DFT results

SrCaPb [Pnma, no. 62] was studied in SevenNet-0 (machine-learned potential), where its cell volume per atom equals 36.8 Å³ per atom. When SrCaPb (Pnma) is measured, the volume is 35.84 Å³/atom (diffraction).
HfZrNbTe6 [P3m1, no. 156] was studied in BEEF-vdW, where its cell volume per atom equals 30.6 Å³ per atom.
Within HSE06, stannite Cu2ZnSnS4 (uniaxially strained by +0.75% along [110]) is found to have a cell volume per atom of 20.2 Å³ per atom. Measurements on unstrained Cu2ZnSnS4 (I-4) find a volume of 20.02 Å³/atom (293 K, diffraction).
YPd5Zn2 [I4/mmm, no. 139] was studied in r2SCAN, where its cell volume per atom equals 15.7 Å³ per atom.
Within r2SCANh, CuAgGeS2Te [Cm, no. 8] is found to have a cell volume per atom of 22.9 Å³ per atom.
K2HgSnSe4 [I-42m] (+1.5% biaxial strain in the (001) plane) was studied in PET-MAD-S 1.6 (machine-learned potential), where its cell volume per atom equals 29.8 Å³ per atom. As measured, unstrained K2HgSnSe4 (I-42m) has a volume of 28.27 Å³/atom (diffraction).
B4N2PAs [P3m1, no. 156] (P = 3 GPa) was studied in rSCAN, where its cell volume per atom equals 9.1 Å³ per atom.
Within r2SCAN, KCuTiTeSeS [P21/m, no. 11] is found to have a cell volume per atom of 23.6 Å³ per atom.